When CaMg2Sb2 in P-3m1 (at 3 GPa) is calculated with PET-OMAD-S (machine-learned potential), the mean lattice thermal conductivity at 300 K is 6.740 W/(m K), the lattice thermal conductivity across the c axis at 300 K is 6.546 W/(m K), the lattice thermal conductivity along the c axis at 300 K is 7.129 W/(m K) and the mean lattice thermal conductivity at 300 K with a single isotope of each element is 6.829 W/(m K). As measured, CaMg2Sb2 (P-3m1) at ambient pressure has a thermal conductivity of 4.55 W/(m K) (polycrystal, 295 K, laser flash). We ran PET-OMAD-S (machine-learned potential) on GaCl3 in R-3c and found that its mean lattice thermal conductivity at 300 K is 1.925 W/(m K), its lattice thermal conductivity across the c axis at 300 K is 1.622 W/(m K), its lattice thermal conductivity along the c axis at 300 K is 2.530 W/(m K) and its mean lattice thermal conductivity at 300 K with a single isotope of each element is 1.931 W/(m K). We ran PBEsol on dilithium oxide (Li2O) in Fm-3m and found that its mean lattice thermal conductivity at 300 K is 21.22 W/(m K) and its mean lattice thermal conductivity at 300 K with a single isotope of each element is 21.94 W/(m K). We ran PET-MAD-S 1.6+D3(BJ) (machine-learned potential) on 6H-carborundum (P63mc symmetry prior to optimization) and found that its mean lattice thermal conductivity at 300 K is 379.3 W/(m K), its lattice thermal conductivity across the c axis at 300 K is 412.7 W/(m K), its lattice thermal conductivity along the c axis at 300 K is 312.5 W/(m K) and its mean lattice thermal conductivity at 300 K with a single isotope of each element is 420.9 W/(m K). As measured, it has a thermal conductivity of 5 W/(cm K) (6H), a thermal conductivity of 4.9 W/(cm K) (6H, in the basal plane, 298 K) and a thermal conductivity of 273 W/(m K) (6H, single crystal, along c, 300 K, semi-insulating). We ran PET-OMat-S+D3(BJ) (machine-learned potential) on tetragonal barium dioxide (at p = 5 GPa) and found that its mean lattice thermal conductivity at 300 K is 6.103 W/(m K), its lattice thermal conductivity across the c axis at 300 K is 6.478 W/(m K), its lattice thermal conductivity along the c axis at 300 K is 5.355 W/(m K) and its mean lattice thermal conductivity at 300 K with a single isotope of each element is 6.125 W/(m K). When rock-salt MgS in Fm-3m (+2% biaxial strain in the (001) plane) is calculated with PET-OMat-S (machine-learned potential), the mean lattice thermal conductivity at 300 K is 10.21 W/(m K), the lattice thermal conductivity across the c axis at 300 K is 9.056 W/(m K), the lattice thermal conductivity along the c axis at 300 K is 12.52 W/(m K) and the mean lattice thermal conductivity at 300 K with a single isotope of each element is 10.49 W/(m K). We ran PET-OMat-S (machine-learned potential) on Ga2AlP2N in I-4m2 (remark: doubtful) and found that its mean lattice thermal conductivity at 300 K is 22.62 W/(m K), its lattice thermal conductivity across the c axis at 300 K is 24.41 W/(m K) and its mean lattice thermal conductivity at 300 K with a single isotope of each element is 23.13 W/(m K). We ran PET-OMAD-S (machine-learned potential) on zinc-blende aluminum monophosphide in F-43m (+2% strain applied along the [001] axis) and found that its mean lattice thermal conductivity at 300 K is 84.27 W/(m K), its lattice thermal conductivity across the c axis at 300 K is 82.71 W/(m K), its lattice thermal conductivity along the c axis at 300 K is 87.41 W/(m K) and its mean lattice thermal conductivity at 300 K with a single isotope of each element is 84.27 W/(m K). Experimentally, unstrained AlP (zincblende, F-43m) has a thermal conductivity of 90 W/(m K) (298 K) and a thermal conductivity of 0.9 W/(cm K). When hexagonal lanthanum oxysulphide (at p = 2 GPa) is calculated with PET-OMat-S+D3(BJ) (machine-learned potential), the mean lattice thermal conductivity at 300 K is 12.96 W/(m K), the lattice thermal conductivity across the c axis at 300 K is 14.24 W/(m K), the lattice thermal conductivity along the c axis at 300 K is 10.40 W/(m K) and the mean lattice thermal conductivity at 300 K with a single isotope of each element is 12.98 W/(m K). Measurements on La2O2S (hexagonal, P-3m1) at ambient pressure find a thermal conductivity of 0.05 W/(cm K) (single crystal). We ran PET-MAD-S 1.6 (machine-learned potential) on delafossite ScCuO2 in R-3m ((10-10) in-plane biaxial strain of +2%) and found that its mean lattice thermal conductivity at 300 K is 21.20 W/(m K), its lattice thermal conductivity across the c axis at 300 K is 16.11 W/(m K), its lattice thermal conductivity along the c axis at 300 K is 31.38 W/(m K) and its mean lattice thermal conductivity at 300 K with a single isotope of each element is 21.59 W/(m K). We ran PET-OMat-S (machine-learned potential) on CdZn2S3 in I-4m2 and found that its mean lattice thermal conductivity at 300 K is 12.77 W/(m K), its lattice thermal conductivity across the c axis at 300 K is 13.72 W/(m K) and its mean lattice thermal conductivity at 300 K with a single isotope of each element is 13.54 W/(m K). When zinc-blende ZnSe in F-43m is calculated with PET-OMAD-S (machine-learned potential), the mean lattice thermal conductivity at 300 K is 18.15 W/(m K) and the mean lattice thermal conductivity at 300 K with a single isotope of each element is 19.05 W/(m K). As measured, it has a thermal conductivity of 0.19 W/(cm K) (300 K, lattice part). When O3-NaScO2 (at p = 4 GPa) is calculated with PET-OMat-S (machine-learned potential) (remark: doubtful), the mean lattice thermal conductivity at 300 K is 13.22 W/(m K), the lattice thermal conductivity across the c axis at 300 K is 16.52 W/(m K), the lattice thermal conductivity along the c axis at 300 K is 6.637 W/(m K) and the mean lattice thermal conductivity at 300 K with a single isotope of each element is 13.23 W/(m K). When Ca2ZnN2 in I4/mmm (+0.8% biaxial strain in the (001) plane) is calculated with PET-MAD-S 1.6 (machine-learned potential), the mean lattice thermal conductivity at 300 K is 8.814 W/(m K), the lattice thermal conductivity across the c axis at 300 K is 8.678 W/(m K), the lattice thermal conductivity along the c axis at 300 K is 9.087 W/(m K) and the mean lattice thermal conductivity at 300 K with a single isotope of each element is 9.203 W/(m K). When ordered In0.5Ga0.5N in P-4m2 is calculated with PET-OMAD-S (machine-learned potential), the mean lattice thermal conductivity at 300 K is 81.82 W/(m K), the lattice thermal conductivity across the c axis at 300 K is 90.61 W/(m K), the lattice thermal conductivity along the c axis at 300 K is 64.24 W/(m K) and the mean lattice thermal conductivity at 300 K with a single isotope of each element is 86.72 W/(m K). We ran PET-MAD-S 1.6 (machine-learned potential) on ordered Ga0.5Al0.5N in P3m1 and found that its mean lattice thermal conductivity at 300 K is 135.4 W/(m K), its lattice thermal conductivity across the c axis at 300 K is 161.9 W/(m K), its lattice thermal conductivity along the c axis at 300 K is 82.34 W/(m K) and its mean lattice thermal conductivity at 300 K with a single isotope of each element is 145.2 W/(m K).